r²SCAN+rVV10 shifted to the HSE06 gap predicts that C4H8Cl3GaO (P21/m, #11) has a long-wavelength index of refraction of 1.62, an ε∞ of 2.63, a 589 nm refractive index of 1.64, an optical birefringence (λ → ∞) of 0.057, a double refraction for 589 nm light of 0.061 and an Abbe value of 55.

AM05 gives the (11-20) surface plane of lanthanum lutetium oxide (LaLuO3) (P3m1, #156) (7.5 Å film) a calculated direct band gap of 3.472 eV. When LaLuO3 (Pnma) is measured, the optical gap is 5.6 eV (at an unstated temperature, on a single crystal).

r²SCAN + SOC gives B20 rhodium germanide (P213, #198) (remark: The undoped crystal's own electrons and holes change the coefficient by 10 μV/K or more up to 10²¹ per cm³ at 300 K, up to 10²¹ at 600 K and up to 10²¹ at 900 K, and the second set's often at heavier doping and lower temperature too. Those values hang on the overlap, and on giving electrons and holes the same relaxation time. HSE06 gives these bands no gap) an electrical conductivity per relaxation time σ/τ of the undoped material at 300 K of 55 ×10¹⁸ per Ω m s, an electrical conductivity per relaxation time σ/τ of the undoped material at 600 K of 60 ×10¹⁸ per Ω m s and an electrical conductivity per relaxation time σ/τ of the undoped material at 900 K of 67 ×10¹⁸ per Ω m s.

r2SCAN gives Sc4NiGa (P21/m) a ratio of absorption cross-section to particle volume for a small sphere suspended in water at wavelengths of 400 to 700 nm of 17 μm²/μm³ and a ratio of absorption cross-section to particle volume for a small sphere suspended in water at wavelengths of 700 to 1350 nm of 5.6 μm²/μm³.

HSEsol predicts that Na2Ti2Sb2O (I4/mmm) has a spin contribution to the Ti magnetic moment of 0.69 μB.

LAK predicts that palmierite-type strontium orthovanadate (remark: doubtful: it includes the strain energy of another functional's geometry) has an E_form of -3.21 eV/atom.

PET-OMat-S (machine-learned potential) predicts that the La-Al compound La3Al2 (Immm, #71) has a bulk modulus of 40 GPa.

r2SCAN gives K3ReN3 (potassium rhenium nitride) (P63/m, #176) a D_calc of 3.51 g cm⁻³, an energy relative to competing phases of 277 meV/atom and a cohesive energy (E_coh) of 3.66 eV/atom.

r²SCAN+U shifted to the HSE06 gap gives Sr2MnWO6 (strontium manganese tungsten oxide) (C2/m, #12) an absorption threshold for vertical transitions at α = 1 μm⁻¹ of 3.24 eV, a calculated offset of the absorption onset above the band gap of 0.22 eV, an absorption threshold for vertical transitions at α = 10 μm⁻¹ of 3.36 eV, a direct absorption coefficient at 589 nm of 0.00 per μm and a limiting efficiency of a 0.5-micrometre-thick solar cell based on the direct absorption spectrum of 2.8 %.

r²SCAN+rVV10 gives RaTe3 (radium telluride) (P4bm, #100) an E_form of -1.03 eV/atom.

r2SCAN gives BiAm3Sn4O14 (R-3m) a number of electrons in occupied 5f states per Am atom of 6.2, an Am 5f-band center vs. VBM (occupied states) of -0.91 eV, a number of electrons in occupied 5s states per Sn atom of 0.6, a Sn 5s-band center vs. VBM (occupied states) of -8.17 eV, a number of electrons in occupied 5p states per Sn atom of 0.9 and a Sn 5p-band center vs. VBM (occupied states) of -5.69 eV.

r2SCAN predicts that Fe3Al2Si4 (Cmcm) has an rms displacement u_rms of Si along [100] at T = 298 K of 0.060 angstrom, a √⟨u_b²⟩ of Si at 298 K of 0.063 angstrom and a u_rms,∥c(Si, 298 K) of 0.077 angstrom.

r²SCAN+U gives potassium cobalt formate (KCo(HCO2)3) (C2/c, #15) an average net Bader charge per K atom of 0.89 e, an average net Bader charge per Co atom of 1.49 e, an average net Bader charge per H atom of 0.04 e, an average net Bader charge per C atom of 1.73 e and an average net Bader charge per O atom of -1.28 e.

PBEsol predicts that LuCoIrGe2 (I-4m2) (+1.5% biaxial strain in the (001) plane, other dimensions held) has an average DOS within approximately ±0.2 eV of the Fermi level of 0.495 states/eV per atom, a strain energy Es of 7.754 meV/atom and an average in-plane stress (tensile positive) of 4.905 GPa.

r2SCAN predicts that the Y-Pd-In compound Y2Pd2In (Cmmm, #65) has a ⟨V_Bader⟩(Y) of 16.3 Å3, a ⟨V_Bader⟩(Pd) of 24.1 Å3 and a ⟨V_Bader⟩(In) of 31.9 Å3.

r²SCAN+rVV10 predicts that Ba2GaAsO (P21/m) has an E_form of -1.68 eV/atom.

r2SCAN predicts that Mg2Pd2Bi (P4/mbm) has a ⟨V_Bader⟩(Mg) of 6.1 Å3, a ⟨V_Bader⟩(Pd) of 26.5 Å3 and a ⟨V_Bader⟩(Bi) of 28.8 Å3.

r2SCAN predicts that CmZnAl3 (I4mm, #107) has a density of states at the Fermi energy of 0.35 per eV per atom.

HSE06+BSE predicts that C5FeO5 (C2/c, #15) has a lowest bright exciton energy of 2.330 eV.

revTPSS gives Y2ScAlN4 (C2/m) (remark: doubtful: it includes the strain energy of another functional's geometry) an E_form of -1.56 eV/atom.

HSE06 gives PbCdUO6 (lead cadmium uranium oxide) (P312, #149) a calculated Eg (direct) of 2.86 eV.

HSE06 + SOC predicts that holes in Cu2BeGeTe4 (I-4) has a peak thermoelectric power factor per relaxation time at 300 K for a thermopower magnitude of 100 μV/K or more of 4.7 ×10¹⁰ W/(m K² s), a peak thermoelectric power factor per relaxation time at 600 K for a thermopower magnitude of 100 μV/K or more of 16 ×10¹⁰ W/(m K² s) and a peak thermoelectric power factor per relaxation time at 900 K for a thermopower magnitude of 100 μV/K or more of 33 ×10¹⁰ W/(m K² s).

r²SCAN+rVV10 predicts that AuGaTeS (Cc, #9) has a bulk modulus of 33 GPa.

r²SCAN+rVV10 with HSE06 band edges predicts that a tin antisite on the cadmium site (SnCd) in CdSnSbP (Cc, #9) (remark: further charges may be stable) has a (+2/+1) charge transition level above the VBM of 0.56 eV and a (+2/+1) charge transition level below the CBM of 0.03 eV.

r2SCAN gives the Ca-Ti-Ir compound CaTi2Ir2 (I4/mmm, #139) an elongation of the Wulff polyhedron of 1, a flatness of the Wulff construction of 1.25, an area fraction of the dominant facet family in the Wulff shape of 32 %, a Wulff-shape surface energy Σγ_hkl A_hkl/ΣA_hkl of 1.687 J m⁻², a 5 nm particle formation energy of -0.534 eV/atom and a sphericity of the Wulff shape of 0.95.

r2SCAN gives PbZn5Se6 (lead zinc selenide) (P3m1, #156) a mean atomic volume of 24.9 Å³ per atom.

r2SCAN predicts that Mg2InGe (magnesium indium germanide) (P21/m, #11) has a L* value of 85, an a* of -2, a b* of -3 and a C*ab of 3.

HSE06 predicts that Li2HgSiS2Se2 (Ama2, #40) has a D_calc of 4.248 g cm⁻³, a mean nearest-neighbor separation of 2.314 angstrom, an a of 8.187 angstrom, a b-axis lattice constant of 8.196 angstrom and a lattice parameter c of 10.83 angstrom.

r²SCAN+U predicts that CuNiCoO4 (copper nickel cobalt oxide) (C2/m, #12) has a mean atomic volume of 9.6 Å³ per atom.

PBEsol predicts that Ba2HfO4 (barium hafnium oxide) (I4/mmm, #139) (+1% biaxial strain in the (110) plane, other dimensions held) has an ε(0) of 36.4.

r²SCAN+rVV10 gives P4mm BaTiO3(110) deposited on Fd-3m Ge(110), fit 2 a work of separation per unit area of 1.22 J m⁻², a d_min (film–substrate) of 1.89 angstrom and an interfacial dipole of -1.26 eV.

r2SCAN predicts that BaPt3P2 (barium platinum phosphide) (C2/m, #12) has an E_form of -0.95 eV/atom.